According to a Pourbaix diagram (r2SCAN, with tabulated energies of ions and oxides), Li2Pd2Be [#139] (pH: 7) has a Pourbaix decomposition energy at pH 7 and 0 V of 1.47 eV/atom, a fraction of atoms, not counting oxygen and hydrogen, that pass into solution or the gas phase at pH 7 and a potential of 0 V of 40 % and a volume ratio of oxygen-containing solid products to the parent phase at pH 7 and 0 V of 0.2.